Calculated properties

r²SCAN run on Mg2Th [No. 227] finished: mean atomic volume = 26.1 Å3/atom; vs experiment: volume = 26.23 Å³/atom (diffraction)
r²SCAN+D3(BJ)-ATM run on CaCu2O3 [Pmmn], +1% biaxial strain in the (001) plane finished: mean atomic volume = 12.1 Å3/atom
r²SCAN run on SnSi5 [No. 44] finished: mean atomic volume = 22.2 Å3/atom
MACE-MPA-0 (machine-learned potential) run on Bi2GaLa [No. 191] finished: mean atomic volume = 30.3 Å3/atom; vs experiment: volume = 29.10 Å³/atom (295 K, diffraction)
HSE06 run on Ti2CO [No. 160] finished: mean atomic volume = 9.9 Å3/atom
r²SCAN+D3(BJ) run on NpSeO5 [No. 11] finished: mean atomic volume = 14.8 Å3/atom; vs experiment: volume = 15.07 Å³/atom (296 K, diffraction)
r²SCAN run on ZnFe2TiC2 [No. 194] finished: mean atomic volume = 10.5 Å3/atom
PBEsol run on Ta2V3 [Fmmm], at 8 GPa finished: mean atomic volume = 14.4 Å3/atom
vdW-DF2 run on L12 Cu3Pd, uniaxial strain ∥ [111]: -3% finished: mean atomic volume = 14.1 Å3/atom; vs experiment: unstrained Cu3Pd (Pm-3m): volume = 12.56 Å³/atom (diffraction)
r²SCAN run on strontium aluminum fluoride [No. 15] finished: mean atomic volume = 14.6 Å3/atom; vs experiment: SrAlF5 (P21/c): volume = 12.76 Å³/atom (295 K, diffraction)
r²SCAN+rVV10 run on ZrP2O6F2 [P-3m1] finished: mean atomic volume = 13.4 Å3/atom
LDA run on PtNO2F6 [No. 65], at 4.5 gigapascals (remark: doubtful: the run may have ended in a false, metastable or unconverged electronic or spin state) finished: mean atomic volume = 10.4 Å3/atom
r²SCAN run on tricopper silicide [No. 139], ISPIN = 1 finished: mean atomic volume = 11.6 Å3/atom
PBEsol run on Au4Pd4Sb [No. 139] finished: mean atomic volume = 16.2 Å3/atom
r²SCAN run on Pt3Te2 [No. 15] finished: mean atomic volume = 20.1 Å3/atom
LAK run on GeSi10C [No. 156], biaxially strained by -3% in the (0001) plane finished: mean atomic volume = 18.1 Å3/atom
r²SCAN run on NiFe3Mn4 [No. 123] (remark: doubtful: the cells may be in different spin or electronic states, so their differences needn't come from the stated change) finished: mean atomic volume = 12.3 Å3/atom
r²SCAN run on GeSi [No. 12] finished: mean atomic volume = 21.9 Å3/atom
r²SCAN run on Sn4Cu2La3 [No. 12], biaxially strained by -1% in the (100) plane finished: mean atomic volume = 26.4 Å3/atom
r²SCAN run on HfGe [Pnma] finished: mean atomic volume = 18.1 Å3/atom
PBEsol run on CuCsS [No. 63] finished: mean atomic volume = 32.5 Å3/atom
r²SCAN run on Zn3AgLa [No. 194] finished: mean atomic volume = 20.2 Å3/atom
r²SCAN+rVV10 run on C20H28N8Na2NiO6 [P-1] finished: mean atomic volume = 9.7 Å3/atom
HISS run on Sn5Ge2Si3 [No. 160] finished: mean atomic volume = 27.4 Å3/atom
LDA run on Hf2CN [I41/amd] finished: mean atomic volume = 11.6 Å3/atom
LAK run on δ-TiH2 [Fm-3m], +2% uniaxial strain along [110] finished: mean atomic volume = 7.3 Å3/atom; vs experiment: unstrained TiH2 (Fm-3m): volume = 7.42 Å³/atom (diffraction)
r²SCAN+rVV10 run on C2H2KN9 [P21/c] finished: mean atomic volume = 11.5 Å3/atom
r²SCAN run on Zn2K2O3 [No. 14] finished: mean atomic volume = 14.8 Å3/atom
HSE06+D3 run on carbon ditelluride [No. 64] finished: mean atomic volume = 37.4 Å3/atom
r²SCAN run on Mo3W2Ta3 [No. 71], uniaxial strain ∥ [010]: +0.8% finished: mean atomic volume = 16.5 Å3/atom
r²SCAN run on AlSrBa2 [No. 123] finished: mean atomic volume = 48.3 Å3/atom
r²SCAN run on FeHfSi3 [No. 194] finished: mean atomic volume = 14.6 Å3/atom